First-principles data

cubic Ba2ZrRuO6 (barium zirconium ruthenium oxide) (Fm-3m, cubic) by r²SCAN => energy above the hull (EAH) 0.0 meV atom⁻¹, E_coh 6.14 eV/atom, density of states at the Fermi level 0.25 per eV per atom, band value of the electronic specific heat coefficient 6.0 mJ/(mol K²), mass density 6.79 g/cm3
monoclinic Na2UTi2Te6 (sodium uranium titanium telluride) (C2/m, monoclinic) by r²SCAN+rVV10 => energy above the hull (EAH) 30 meV atom⁻¹, E_coh 3.99 eV/atom, density of states at the Fermi level 0.31 per eV per atom, band value of the electronic specific heat coefficient 8.0 mJ/(mol K²), mass density 5.75 g/cm3, heat of formation with spin-orbit effects included -0.975 eV/atom
tetragonal BaZn6Ge2 (barium zinc germanide) (P4/mmm, tetragonal) by r²SCAN => energy above the hull (EAH) 88 meV atom⁻¹, E_coh 2.26 eV/atom, density of states at the Fermi level 0.22 per eV per atom, band value of the electronic specific heat coefficient 4.68 mJ/(mol K²), mass density 6.70 g/cm3
Cu3Au-type Pt3Sn by r²SCAN => energy above the hull (EAH) 0.0 meV atom⁻¹, E_coh 5.47 eV/atom, density of states at the Fermi level 0.30 per eV per atom, band value of the electronic specific heat coefficient 2.84 mJ/(mol K²), mass density 17.92 g/cm3, heat of formation with spin-orbit effects included -0.351 eV/atom [experiment: formation enthalpy -200.8 kJ/mol, or -0.5204 eV/atom (298 K, direct calorimetry)]
Ba2Zn3InAl4 (P-4m2) by r²SCAN => energy above the hull (EAH) 46 meV atom⁻¹, E_coh 2.81 eV/atom, density of states at the Fermi level 0.38 per eV per atom, band value of the electronic specific heat coefficient 8.9 mJ/(mol K²), mass density 4.94 g/cm3
cubic La-Y-Al compound LaYAl2 (Fm-3m, cubic) by r²SCAN => energy above the hull (EAH) 68 meV atom⁻¹, E_coh 4.21 eV/atom, density of states at the Fermi level 0.35 per eV per atom, band value of the electronic specific heat coefficient 3.24 mJ/(mol K²), mass density 4.59 g/cm3
monoclinic Ti27CuP16 (titanium copper phosphide) (Cm, monoclinic) by r²SCAN => energy above the hull (EAH) 7 meV atom⁻¹, E_coh 5.40 eV/atom, density of states at the Fermi level 0.61 per eV per atom, band value of the electronic specific heat coefficient 63.4 mJ/(mol K²), mass density 4.74 g/cm3
Ca2In3 (Fdd2) by r²SCAN => energy above the hull (EAH) 60 meV atom⁻¹, E_coh 2.80 eV/atom, density of states at the Fermi level 0.39 per eV per atom, band value of the electronic specific heat coefficient 4.60 mJ/(mol K²), mass density 4.98 g/cm3